When GdCoB4 (Pbam, no. 55) is calculated with r²SCAN, the elastic stiffness C44 is 148 GPa, the elastic stiffness C55 is 154 GPa and the elastic stiffness C66 is 219 GPa. When PoAlGaS4 (I-4, no. 82) is calculated with PBEsol, the softest optical mode frequency at q = 0 (negative if unstable) is 94.62 1/cm, the mean high-frequency relative permittivity is 7.461, the directionally averaged long-wavelength refractive index is 2.731 and the birefringence (ne − no) is -0.426. When Y2Mg2In (R-3m, no. 166) is calculated with r²SCAN, the ratio of absorption cross-section to particle volume for a small sphere suspended in water at wavelengths of 400 to 700 nm is 23 μm²/μm³ and the ratio of absorption cross-section to particle volume for a small sphere suspended in water at wavelengths of 700 to 1350 nm is 7.2 μm²/μm³. We ran HSE06 + SOC on free carriers (electrons) in AlSiP3 (Pnma, no. 62) and found that its (S²σ/τ)_max at T = 300 K is 4.7 ×10¹⁰ W/(m K² s), its (S²σ/τ)_max at T = 600 K is 13 ×10¹⁰ W/(m K² s) and its (S²σ/τ)_max at T = 900 K is 23 ×10¹⁰ W/(m K² s). We ran r2SCAN+rVV10 shifted to the HSE06 gap on C4H6CuO5 (Pmn21, no. 31) and found that its direct-transition absorption onset at α = 1 × 10⁴ cm⁻¹ is 4.42 eV, its computed absorption onset relative to the band gap is 0.35 eV, its direct-transition absorption onset at α = 10 × 10⁴ cm⁻¹ is 5.91 eV, its coefficient of direct absorption for 589 nm light is 0.00 per μm and its maximum theoretical PV efficiency for a 0.5-micrometer-thick absorber (direct absorption only) is 0.0 %. We ran r²SCAN on AuCu5Sn3Bi3 (P3m1, no. 156) and found that its lattice parameter a is 4.299 Å and its c-axis length is 15.55 Å. When a (110) film of TiCoNiCu (about 8 Å thick, with Ag for the outermost Cu) is calculated with PBEsol, the E_vac − EF is 4.72 eV. We ran r2SCAN + SOC on p-type carriers in Li3Ga(BO3)2 (P-1, no. 2) (remark: The holes are so heavy that they may hop rather than move in bands, which the calculation assumes) and found that its (S²σ/τ)_max at T = 300 K is 6.1 ×10¹⁰ W/(m K² s), its (S²σ/τ)_max at T = 600 K is 6.5 ×10¹⁰ W/(m K² s) and its (S²σ/τ)_max at T = 900 K is 6.0 ×10¹⁰ W/(m K² s). We ran r²SCAN on Cs2SnGe3O9 (P63/m, no. 176) and found that its mean onsite force constant of the cesium atoms is 42 N/m, its mean onsite force constant of the tin atoms is 427 N/m, its mean onsite force constant of the germanium atoms is 586 N/m and its mean onsite force constant of the oxygen atoms is 263 N/m. We ran PBEsol+U on AgCuF4 (P21/c) and found that its optical permittivity ε_opt is 3.59, its ε_ion is 3.36, its refractive index is 1.90, its refractive index anisotropy (Δn) is 0.268, its reflectance in the transparent region below the gap is 0.096 and its electronic polarisability is 8.87 Å³ per formula unit. We ran r²SCAN on Ti6GeBi2 (P-62m) and found that its ε2 at 3 eV excluding the intraband (Drude) term is 14 and its ε2 at 5 eV excluding the intraband (Drude) term is 10. When the (V_As + S_As) complex in cubic gallium monoarsenide is calculated with HSE06 (remark: S_As–v_As can rearrange into a lower defect; v_As can rearrange into a lower defect), the pairing energy (energy cost of separating the pair) for S_As¹⁺ + V_As¹⁺ -> (S_As-V_As)²⁺ is -0.07 eV. When the 121Sb Mössbauer spectrum of RbAcAu2Sb2 (P-3m1) is calculated with r2SCAN+rVV10, the Sb Mössbauer shift δ (w.r.t. InSb) is 0.96 mm/s, the antimony nuclear quadrupole coupling e²Qq is 10.80 mm/s, the Sb-site Vzz is -24.6 ×10²¹ V/m² and the Sb quadrupolar asymmetry parameter ηQ is 0.00. We ran PBE0-1/3 on CsSn2Br5 (I4/mcm, no. 140) ([110] axis strained uniaxially by +3%) and found that its computed energy band gap is 4.36 eV. Measurements on unstrained CsSn2Br5 (I4/mcm) find a band gap of 3.3 eV (powder, diffuse reflectance). We ran HSE06 on Pb4SSeTe2 (Imm2) and found that its cell volume per atom is 31.6 A^3/atom. When Mg2In (P-1, no. 2) is calculated with r²SCAN, the ratio of absorption cross-section to particle volume for a small sphere suspended in water at wavelengths of 400 to 700 nm is 5.8 μm²/μm³ and the ratio of absorption cross-section to particle volume for a small sphere suspended in water at wavelengths of 700 to 1350 nm is 1.9 μm²/μm³.